First-principles data

DFT (r2SCAN) predicts that the 119Sn Mössbauer spectrum of ScTaPd2Sn2 (Pmn21) has an average Mössbauer isomer shift (IS) referenced to CaSnO3 or SnO2 of 1.54 mm/s.

DFT (r2SCAN) gives Ti3Sb2(PO4)6 (R3) an energy above the hull (EAH) of 70 meV/atom, an atomisation energy per atom of 5.53 eV per atom, a mass per unit volume of 3.41 g/cm³ and a formation energy per atom including spin-orbit coupling of -2.448 eV per atom.

DFT (r2SCAN) predicts that AlIn2Y (P4/mmm) has a plasma frequency of 6.30 eV, a square root of the mean-square Fermi velocity of 8.74 ×10⁵ m/s, a ρ_0λ product of 11.9 ×10⁻¹⁶ Ω m², a minimum plasma frequency of 5.96 eV, a maximum plasma energy ħω_p of 6.46 eV and a ρλ product along the best axis of 11.3 ×10⁻¹⁶ Ω m².

hybrid DFT (HSE06) gives CoMnHfGe (F-43m) a computed E_g (direct) of 1.520 eV.

SCAN gives AuCu3-type In3Yb a cell volume per atom of 23.9 Å3/atom. When In3Yb (Pm-3m) is measured, the volume is 24.60 Å³/atom (diffraction).

r2SCAN+rVV10 gives B1 thorium monoantimonide a DOS(E_F) (with SOC) of 0.70 per eV per atom.

r2SCAN+rVV10 gives the TiAl(101)–Ti-terminated 211 MAX-type Ti2AlC(0001) interface an interfacial work of separation of 4.11 J m-2, a work of adhesion (limited to the metal's work of cohesion) of 4.09 J m-2, an angle of contact of 0 degrees and a film–substrate separation of 2.46 angstrom.

DFT (r2SCAN) gives Mg2La (P63/mmc) a plasma frequency ω_p of 2.4 eV, a root-mean-square Fermi velocity of 0.26 ×10⁶ m/s, a sum of the spin-up and spin-down DOS at the Fermi energy of 0.99 per eV per atom, a λ_ep of 0.81, a transport e-ph coupling strength (λ_tr) of 0.78 and a phonon energy ħω where cumulative λ_tr(ω) reaches λ_tr/2 of 6.9 meV.

DFT (r2SCAN) predicts that a film of ScNi2Ga on 4H-SiC(0001) has an interface energy of 1.15 J m-2.

BEEF-vdW predicts that YCaGe2 (Amm2) has a formation enthalpy of -0.71 eV per atom.

r2SCAN+rVV10 predicts that CoCs2S2 (Ibam) has an electron effective mass m* of 4.50 m0.

DFT (r2SCAN) gives lanthanum fluoride (P63cm) (remark: signs depend on the cell's orientation) a lattice-mediated part of the Pockels coefficient r33 of -0.48 pm/V, a lattice-mediated part of the Pockels coefficient r51 of -0.41 pm/V and a lattice-mediated part of the Pockels coefficient r13 of -0.29 pm/V.